DFT results

crystal	symmetry	case	method	computed minimum direct band gap [eV]	observed
KScS2	P63/mmc	-	optB88-vdW	2.461	-
GaScIn2N4	Cm	biaxially strained by +2% in the (100) plane	DD-r2SCANH	2.425	-
B2S3	Cmc21	uniaxial [100] strain of +0.5%	DFT (LDA)	1.720	-
spinel GeSi2N4	-	at 5 GPa	DD-r2SCANH	5.368	-
BeZnTe2	Pmc21	-	DFT (PBEsol)	1.862	-
GeSi7	Pmm2	+3% [001] uniaxial strain, lateral dimensions fixed	DFT (LDA)	0.702	-
Mg3ZnO4	Cmmm	biaxially strained by +2.4% in the (001) plane	SCAN0	6.224	-
brannerite-type ZnV2O6	C2/m	-	DFT (PBEsol)	2.188	smallest direct gap 2.6 eV (powder, diffuse reflectance)
thiourea (CH4N2S) phase VI	Pnma	at 2 GPa	rVV10	3.061	-
Zn4SSe3	I-42m	-	hybrid DFT (HSE06)	2.616	-
Cd4SbAsCl2	I-4	-	r2SCAN0	2.150	-
BeP2	P21/c	at 2.5 GPa	DFT (PBEsol)	0.914	-
C4H5NO4Se	P-1	lattice parameters set to C4H5NO4S values	HSE06+D3(BJ)	4.668	-
Al3BN4	P-43m	at 1.5 GPa	rMGGAC	4.190	-
Ca2Hf3O8	C2/m	-	hybrid DFT (HSE06)	5.989	-
(100) CaAl2Te4 surface	I422	thickness t = 4.0 Å	DFT (r2SCAN)	2.488	-